Computed values

According to r²SCAN, YNi9Cu2 [P4/mbm, no. 127] has a field gradient Vzz (Y) of -3.37 ×10²¹ V/m², a field gradient's asymmetry (Y) of 0.00, a field gradient Vzz (Cu) of 0.97 ×10²¹ V/m², a field gradient's asymmetry (Cu) of 0.85, a quadrupole coupling size (Cu) of 5.15 MHz and a highest NQR line (Cu) of 2.87 MHz.
According to r²SCAN+U, VOF2 [P1] has a mean field temperature of 282 K, a Curie Weiss temperature of 244 K and a magnon bandwidth of 231 meV.
According to HSE06, a F_Te center in Hg2BeTe3 [Cmc21, no. 36] (site 8b at 0.15 0.19 0.39) has a transition level above valence band (+1/-1) of 0.80 eV and a transition level below conduction band (+1/-1) of 0.42 eV.
At the r²SCAN+rVV10 and r²SCAN level, BaSrAuAs [F-43m] shows a largest shear thickness coupling k2 of 0.2 %, a largest clamped film e31f of 0.14 C/m² and a largest harvesting figure of 0.07 GPa.
At the r²SCAN level, TlCd(NO2)3 [R3, no. 146] shows an electronic permittivity of 3.29, an ionic permittivity of 7.41, a refractive index of 1.81, a birefringence of 0.004, a reflectance below the gap of 0.084 and an electronic polarisability of 15.8 Å³ per formula unit.
According to r²SCAN, Nb2VB2 [P4/mbm, no. 127] has a mean Bader charge (Nb) of 1.02 e, a mean Bader charge (V) of 0.67 e and a mean Bader charge (B) of -1.36 e.
At the r²SCAN level, Ti2Pd3In2 [R-3m, no. 166] shows a wavelength (dip in reflectance) of 450 nm and a reflectance (dip in reflectance) of 45 %.
According to r²SCAN, NiZnGa4 [I4/mcm, no. 140] has a field gradient Vzz (Ni) of -0.82 ×10²¹ V/m², a field gradient's asymmetry (Ni) of 0.00, a quadrupole coupling size (Ni) of 3.20 MHz, a highest NQR line (Ni) of 1.60 MHz, a field gradient Vzz (Zn) of -6.49 ×10²¹ V/m² and a field gradient's asymmetry (Zn) of 0.00.
According to PET-OMat-S (machine-learned potential), Mn4Pd3Pt [P4/mmm, no. 123] (remark: not the ground state) has an energy of formation of -0.25 eV/atom.
According to r²SCAN, PaRuAsH [P4/nmm] has an absorption of a small sphere in water (400 to 700 nm) of 10 μm²/μm³ and an absorption of a small sphere in water (700 to 1350 nm) of 4.7 μm²/μm³.
At the r²SCAN level, Fe2Pd2Ni3 [C2/m, no. 12] shows a net moment of 1.28 μB/atom.
At the r²SCAN+rVV10 level, KCdAs [P4/nmm, no. 129] shows an energy of formation of -0.56 eV/atom.
According to MS-B86bl, Ca3Mg2Ge4 [C2/m] has a density of states within about 0.2 eV of the Fermi level of 0.259 states/eV per atom.
According to r²SCAN, AgGeTaO5 [C2/c] has an elastic constant (C44) of 18.0 GPa, an elastic constant (C55) of 90.4 GPa, an elastic constant (C66) of 30.5 GPa, an elastic constant (C15) of 27.4 GPa, an elastic constant (C25) of 23.0 GPa and an elastic constant (C35) of -28.3 GPa.
At the r²SCAN level, LaFeGa3 [Pm-3m, no. 221] shows a mean Bader charge (La) of 1.36 e, a mean Bader charge (Fe) of -0.38 e and a mean Bader charge (Ga) of -0.32 e.
At the r²SCAN level, Ba2Ir3As4 [Fmmm, no. 69] shows a field gradient Vzz (Ba) of 6.70 ×10²¹ V/m², a field gradient's asymmetry (Ba) of 0.62, a quadrupole coupling size (Ba) of 38.2 MHz, a highest NQR line (Ba) of 20.3 MHz, a field gradient Vzz (As) of -13.5 ×10²¹ V/m² and a field gradient's asymmetry (As) of 0.01.
According to vdW-DF3-opt2, CdSb-type ZnSb has an elastic constant C33 of 90.9 GPa, an elastic constant C44 of 19.2 GPa and an elastic constant C66 of 31.5 GPa.
At the r²SCAN+U level, güggenite (Cu2MgO3) shows a density of 5.57 g/cm³ and an energy above competing phases of 19 meV/atom.
According to r²SCAN+rVV10, amorphous Hf44Ba27Si20Al9 oxide (remark: a learned potential made the glass) has an electronic dielectric constant of 3.38 and a static dielectric constant of 13.6.
According to HSE06, BaSrSi4O4N4 [P1, no. 1] has a computed least direct gap of 5.78 eV and a computed band gap with spin-orbit coupling of 5.78 eV.
At the r²SCAN level, CaPt2Si4 [Pnma] shows a field gradient Vzz (Ca) of 1.22 ×10²¹ V/m², a field gradient's asymmetry (Ca) of 0.10, a quadrupole coupling size (Ca) of 1.20 MHz and a highest NQR line (Ca) of 0.257 MHz.
At the r²SCAN level, ScTaGe [I4/mmm, no. 139] shows a field gradient Vzz (Sc) of -2.62 ×10²¹ V/m², a field gradient's asymmetry (Sc) of 0.00, a quadrupole coupling size (Sc) of 14.0 MHz, a highest NQR line (Sc) of 2.99 MHz, a field gradient Vzz (Ta) of -9.61 ×10²¹ V/m² and a field gradient's asymmetry (Ta) of 0.70.
According to r²SCAN+rVV10 and r²SCAN, C6H4CdN4S2 [P21/m] has an electron Frohlich coupling of 6.94 and a mean longitudinal polar phonon of 22 meV.
At the r²SCAN+rVV10 level, Sr2Pd3Bi2 [C2/m] shows an absorption of a small sphere in water (400 to 700 nm) of 21 μm²/μm³ and an absorption of a small sphere in water (700 to 1350 nm) of 6.7 μm²/μm³.
At the r²SCAN level, Zn2GeAs4 [Pnma, no. 62] shows an elastic constant (C44) of 40.7 GPa, an elastic constant (C55) of 36.5 GPa and an elastic constant (C66) of 21.8 GPa.
According to r²SCAN, CaGe3 [R-3m, no. 166] has a states at the Fermi level per eV per atom of its element (Ca 3d) of 0.26, a states at the Fermi level per eV per atom of its element (Ge 4s) of 0.060 and a states at the Fermi level per eV per atom of its element (Ge 4p) of 0.34.
According to PET-OMat-S+D3(BJ) (machine-learned potential), Al3PAs2 [P3m1, no. 156] has a lowest optical phonon at the zone centre (negative if imaginary) of 61.30 cm⁻¹.
According to r²SCAN+rVV10 with HSE06 band edges, P63/mmc WS2(0001) on Fm-3m Mg2Sn(111) has a valence offset (film less substrate) of -1.43 eV and a conduction offset (film less substrate) of 0.04 eV.
According to r²SCAN with HSE06 band edges, Hf on Si's site in alpha-quartz SiO2 [P3221] has a transition level above valence band (0/-2) of 7.22 eV and a transition level below conduction band (0/-2) of 0.55 eV.
At the HSE06 level, GdBiO3 [Cm] shows a computed band gap of 4.13 eV. Measurements on GdBiO3 (fluorite-type cubic, Fm-3m) find a band gap of 2.25 eV (powder, UV-Vis diffuse reflectance).
At the HSE06 with spin-orbit coupling where it matters, at 300 K level, In2F3 [C2/m, no. 12] shows a density-of-states mass of the electrons in HSE06 of 0.57 mₑ.
According to r²SCAN, CsCl-type YbRu has an interband ε2 (3 eV) of 8.8 and an interband ε2 (5 eV) of 13.